First-principles data

hexagonal MgB$_{2}$, $\mathrm{Re_{Mg}}$ center, 1 out of 24 by rev-vdW-DF2 -> density of states within about 0.4 eV of the Fermi level 0.222 states/eV per atom
Pt$_{9}$AlSn$_{2}$ (P4/mmm, tetragonal) by PBEsol -> density of states within about 0.4 eV of the Fermi level 0.405 states/eV per atom
ordered V$_{2}$Al$_{0.5}$In$_{0.5}$C (P-6m2, hexagonal), superlattice with 1/1 periodicity by r2SCAN -> density of states within about 0.4 eV of the Fermi level 0.606 states/eV per atom
NbWMoS$_{6}$ (P3m1, trigonal), $\mathrm{S_{W}}$ (q = 0) center, supercell size: 36 atoms by HSE06+D3(BJ) -> density of states within about 0.4 eV of the Fermi level 0.295 states/eV per atom
MnCuO2 (I4122) by LDA+U -> density of states within about 0.4 eV of the Fermi level 0.262 states/eV per atom, spin polarisation near the Fermi level 64.54 %, largest spin moment on one atom 3.858 μB [observed: MnCuO2 (triclinic, magnetically ordered, P-1): ordered moment = 3.05 μB (powder, for Mn, earlier neutron diffraction)]
La2Cu3Ga4Al (P-4m2), neutral Ga vacancy (site 2 of 3), 30-atom cell by MVS -> density of states within about 0.4 eV of the Fermi level 0.473 states/eV per atom
Ti$_{2}$CuNiAl$_{10}$ (Pm, monoclinic) by mBEEF -> density of states within about 0.4 eV of the Fermi level 0.554 states/eV per atom
Cu$_{2}$GeSTe$_{2}$ (Cm, monoclinic) by r2SCAN+D3(BJ)-ATM -> density of states within about 0.4 eV of the Fermi level 0.282 states/eV per atom